Experiment gives CdGa2S4 (I-4) a density of 4.03 g/cm³ (defect chalcopyrite). With r²SCAN, we obtain for cadmium thiogallate (CdGa2S4) a density ρ of 3.95 g/cm³, an energy above the lowest-energy combination of other phases of -30 meV atom⁻¹ and a cohesive energy (E_coh) of 3.50 eV per atom.
With r2SCAN with spin-orbit coupling, we obtain for KAg3Se2 (space group C2/m, no. 12) a r2SCAN spin splitting at the valence band maximum of 0.000 meV, a Rashba parameter at the VBM (r2SCAN) of 0.00 eV Å, a r2SCAN spin splitting at the conduction band minimum of 0.000 meV, a Rashba parameter at the conduction band minimum (r2SCAN) of 0.00 eV Å and a valence-band-edge valley splitting calculated with r²SCAN of 0.000 meV.
With r²SCAN, we obtain for Cs2TeS2 (space group Imm2) a formation enthalpy of -0.98 eV per atom.
Calculations on sulvanite-type Cu3TaS4 (space group P-43m) with r2SCANh yield a calculated direct gap Eg^dir of 3.26 eV, a density ρ of 4.97 g/cm³ and an energy above the lowest-energy combination of other phases of -76 meV atom⁻¹.
With r2SCAN+rVV10, we obtain for KPb2SbTe4 (space group R3m) a formation enthalpy of -0.55 eV per atom.
Calculations on ordered In0.25Ga0.75 (space group Cm, no. 8) with r²SCAN yield a density ρ of 6.24 g/cm³, a cohesive energy (E_coh) of 2.70 eV per atom and a total density of states (TDOS) at EF of 0.18 per eV per atom.
Experiment gives OsSi (P213) a formation enthalpy of -0.338 eV/atom (298 K). With r2SCAN+rVV10, we obtain for FeSi-type osmium monosilicide (space group P213, no. 198) a formation enthalpy of -0.37 eV per atom.
Calculations on Ti2MoCN2 (space group I4/mmm) with PET-MAD-S 1.6 (machine-learned potential) yield a bulk modulus B of 273 GPa.
Experiment gives unstrained KTaO3 (Pm-3m) a smallest direct gap of 4.35 eV (single crystal, spectroscopic ellipsometry). Calculations on KTO (space group Pm-3m, no. 221) (biaxially strained by +1.5% in the (001) plane) with HSE06@PBE yield a calculated Eg^dir of 4.485 eV.
Experimentally, SrSO4 (celestite, Pnma) has a density of 3.97 g/cm³ (given as specific gravity). Calculations on strontium sulfate (space group I41/amd, no. 141) with HSE06 yield a calculated direct gap Eg^dir of 7.59 eV, a density ρ of 3.58 g/cm³ and an energy above the lowest-energy combination of other phases of 39 meV atom⁻¹.
With HSE06, we obtain for Ca2(O2)Cl2 (space group C2/m, no. 12) a calculated E_gap of 5.83 eV.
Calculations on CsCl-type MgY (uniaxial strain ε = +0.8% along [110]) with PBE yield a DOS near EF (about ±0.2 eV) of 1.237 states/eV per atom and an average electron speed at the Fermi level of 2.912 10⁵ m/s.
Calculations on Ag2CoSe2 (space group Ibam, no. 72) (double counting: fixed, kelvin: 600) with PBEsol+DMFT at 600 K with a fixed double counting, paramagnetic yield a paramagnetic DMFT band gap of 0.0 eV, a DFT+DMFT mass enhancement factor of 2.8, a Sommerfeld coefficient γ per formula unit from DMFT of 23.2 mJ/(mol K²), a largest PM-state long-lived site magnetic moment along one axis calculated with DMFT of 1.4 μ_B and a largest instantaneous local magnetic moment along one axis from DMFT of 1.85 μ_B.
Calculations on AgAl (space group P213, no. 198) with PBEsol yield a density ρ of 6.840 g/cm³, a mean distance to the closest neighbouring atom of 2.644 angstrom, a unit cell dimension a of 5.078 angstrom and a ⟨d⟩ from the Ag site to its 13 NNs of 2.910 angstrom.
Calculations on YBiO2Cl2 (space group P4mm) with r2SCAN+rVV10 yield a formation enthalpy of -2.51 eV per atom.
With PET-OMat, harmonic (on a structure that the potential relaxed and DFT didn't), we obtain for KNi2CrO6 (space group P-31m) a minimum optical mode frequency at Γ from a machine-learning force field (MLFF, imaginary modes negative) of -101 1/cm, an ω_max(Γ) (MLIP, no LO-TO splitting) of 599 1/cm, a lowest vibrational wavenumber among modes that double the unit cell (machine-learned force field, negative when imaginary) of -111 1/cm, a largest imaginary phonon frequency from a machine-learning potential (given as negative, 0 if none) of -111 1/cm and a MLIP maximum phonon frequency of 613 1/cm.
With PBEsol, we obtain for ordered Sc0.5Al0.5N (space group R-3m, no. 166) a density ρ of 4.252 g/cm³, a mean distance to the closest neighbouring atom of 2.111 angstrom, a unit cell dimension a of 3.033 angstrom, a lattice constant c of 14.70 angstrom and a ⟨d⟩ from the Sc site to its 6 NNs of 2.193 angstrom.
Calculations on Ag3IBr3Cl (space group Aem2, no. 39) with r2SCAN+rVV10 yield a density ρ of 5.68 g/cm³, an energy above the lowest-energy combination of other phases of 46 meV atom⁻¹ and a cohesive energy (E_coh) of 2.45 eV per atom.
With LDA, we obtain for a sheet of O1-NiO2 (space group P-3m1) (1 layer) a cleaving energy of 0.40 J/m^2.
Calculations on Ni3AgIn2 (space group P-6m2, no. 187) with r²SCAN yield a volume of 16.6 A^3/atom.
Calculations on TaRu (space group P4/mmm, no. 123) with LDA (VWN) yield a DOS near EF (about ±0.2 eV) of 1.028 states/eV per atom and an average electron speed at the Fermi level of 4.784 10⁵ m/s.
With r²SCAN, we obtain for Li2Ni2Si (space group I41/amd, no. 141) a volume of 12.7 A^3/atom.
Calculations on NbBeSi (space group P-62m, no. 189) with r²SCAN yield a volume of 13.2 A^3/atom.
In the lab, BaTiO3 (Pm-3m) shows a band gap of 3.41 eV (thermal gap from high-temperature equilibrium conductivity (above 600 C), conductivity minimum vs PO2). With PBEsol, we obtain for cubic BaTiO3 (space group Pm-3m) a calculated E_gap of 1.73 eV.